Reported measurements

ZnSnAs2 (I-42d, 16 atoms per cell, experimental value quoted from earlier work) by measurement -> conventional cell volume 400.6 Å³